Computed values

Experiment gives MnSn2 (I4/mcm) a = 6.66, c = 5.44 Å (CuAl2 type, X-ray diffraction). At the PBEsol level, MnSn2 (manganese distannide) [I4/mcm, #140] shows a length of lattice vector a of 6.496 Å, a lattice parameter c of 5.320 Å, a volumetric mass density of 8.650 g/cm^3 and a mean nearest-neighbour distance of 2.732 Å.
At the HSE06 level, CoO8RuSr4 [Cmmm, #65] shows a magnitude of the largest Co magnetic moment within atomic spheres of 3.05 μB, a magnitude of the largest Ru magnetic moment within atomic spheres of 1.65 μB and a magnitude of the largest O magnetic moment within atomic spheres of 0.23 μB.
In the lab, CoZr2 (I4/mcm) shows a formation enthalpy of -79.3 kJ/mol, or -0.274 eV per atom (by direct synthesis calorimetry). According to HSE06, CoZr2 [I4/mcm, #140] has a ΔH_f of -0.04 eV atom⁻¹.
At the PBEsol level, ordered Bi2S2.5Te0.5 [C2/m, #12] shows a lowest optical phonon frequency at Γ (imaginary shown as negative) of 25.27 cm-1.
According to r2SCAN+rVV10 shifted to the HSE06 gap, Cs2O3Ru [P-62c, #190] has a refractive index in the long-wavelength limit of 1.78, an optical permittivity ε_opt of 3.18, a refractive index at a wavelength of 589 nm of 1.83, a Δn(λ → ∞) of 0.133, a birefringence Δn at 589 nm of 0.141 and a constringence of 25.
At the N12 level, BeHg4SeTe4 [R3m, #160] shows a lowest optical phonon frequency at Γ (imaginary shown as negative) of 17.69 cm-1.
According to the RPA on a reaction (on r2SCAN's orbitals, with some energies from r2SCAN), H9Ni2Sr3 [I4/mmm, #139] (reaction: emptying_H2) (remark: from its rivals) has an average H2 desorption energy for complete release (RPA) of 1.38 eV per molecule.
At the r2SCAN level, Hf3Ti4Sn2 [C2/m] shows a principal EFG component V_zz at the Sn site of 3.88 ×10²¹ V/m² and a Sn quadrupolar asymmetry parameter η_Q of 0.09.
According to Boltzmann equation in r2SCAN+rVV10, ordered Hg0.25Cd0.75Se [I-42m, #121] has a relative coherence contribution to the lattice thermal conductivity at 300 K (BTE, r2SCAN) of 9.63 %, a κ_L,max/κ_L,min at 300 K (r2SCAN, BTE) of 1.02, a smallest principal value of the lattice thermal conductivity tensor at 300 K from the Boltzmann transport equation with r²SCAN of 1.07 W m-1 K-1, a mean relative phonon linewidth at 300 K (dispersion-corrected r2SCAN) of 3.3 % and a κ_l,avg (300 K, phonon BTE, r2SCAN) of 1.08 W m-1 K-1.
According to r2SCAN+rVV10, C9H9CuNO2S [P-1] has a splitting between the top valence band and the next same-spin band of 0.00 eV.
At the PBEsol+DMFT level, HfRuVN3 [Imm2] (on the lattice of HfTiVN3) shows a largest persistent d-electron local moment in the paramagnet of 1.271 μB, a largest equal-time local magnetic moment of any d shell of 1.996 μB and a mass enhancement factor of 2.409.
At the r2SCAN level, Cu5Sn [Cmmm] (at 12 GPa) shows a longest Sn bond length in the first coordination shell of 2.639 Å and a volume change of -7.020 %.
At the HSE06 level, Rb4Mn3SnCl12 [Im-3m] shows a computed band gap of 3.70 eV.
According to MACE-MPA-0 (machine-learned potential), CoFe3Ni6Pt4 [Pm, #6] has a ΔH_f of -0.01 eV atom⁻¹.
At the Boltzmann equation in r2SCAN+U level, BaUO4 (barium uranate) [Pbcm, #57] (temperature: 600) shows a κ_l,avg at T = 600 K from r²SCAN+U of 1.58 W m-1 K-1, a minimum over directions of the lattice thermal conductivity κ_l at 600 K from Boltzmann transport using r2SCAN with a Hubbard U correction of 1.22 W m-1 K-1, a r2SCAN+U Boltzmann-transport phonon thermal conductivity anisotropy factor (highest/lowest direction) at T = 600 K of 1.52, a mean relative phonon linewidth at 600 K (BTE, r2SCAN+U) of 5.60 % and a wave-like tunneling fraction of the lattice thermal conductivity at 600 K from the Boltzmann transport equation with r2SCAN+U of 29.00 %.
According to r2SCAN, the 193Ir Mössbauer spectrum of SrIr4In6 [I-42m] has an isomer shift at Ir nuclei with respect to a metallic Ir absorber of -0.48 mm/s.
According to r2SCAN, Ni4P3Y [P4/mmm, #123] has a L* value of 73, an a* coordinate in CIELAB color space of -1, a yellowness (b*) of 5 and a colour coordinate C* (CIELAB) of 5.
At the PBEsol level, NaAgBaFeV2O8 [P3m1] shows a mean atomic volume of 12.6 Å³/atom.
At the r2SCAN level, URhGe (uranium rhodium germanium) [Pnma, #62] shows a magnitude of the U spin magnetic moment with spin-orbit coupling of 1.88 μB and a magnitude of the Rh spin magnetic moment with spin-orbit coupling of 0.12 μB.
According to r2SCAN, Br3CaCl3SbTl [P1, #1] has a ΔH_f of -1.52 eV atom⁻¹.
At the r2SCAN+rVV10 level, Pd2Se3 [R-3m, #166] shows a mean atomic volume of 19.0 Å³/atom.
According to r2SCAN+rVV10, a cubic PbTe(100)/hexagonal BaAgP(10-10) junction has a work of separation per unit area of 0.72 J m⁻² and a minimum interfacial distance of 2.77 Å.
According to r2SCAN+SOC, free carriers (electrons) in IrO4Ta [I4_1md, #109] (remark: The undoped crystal's own electrons and holes change the coefficient by 10 μV/K or more up to 10¹⁸ per cm³ at 900 K, and the second set's often at heavier doping and lower temperature too. Those values hang on the gap, and on giving electrons and holes the same relaxation time. r2SCAN usually makes a gap too narrow. HSE06 gives these bands a gap of 2.34 eV) has a Seebeck coefficient S at T = 900 K and doping concentration 1e+18 cm⁻³ of -685 uV/K, a Seebeck coefficient S at T = 900 K and doping concentration 1e+19 cm⁻³ of -573 uV/K, a Seebeck coefficient S at T = 900 K and doping concentration 1e+20 cm⁻³ of -377 uV/K and a Seebeck coefficient S at T = 900 K and doping concentration 1e+21 cm⁻³ of -189 uV/K.
Experimentally, unstrained CaCuO2 (P4/mmm) has a band gap of 1.5 eV. According to OFR2, CaCuO2 [Cmmm, #65] (biaxial ε_∥ = +1.5%, (010) plane) has a computed band gap of 0.00 eV.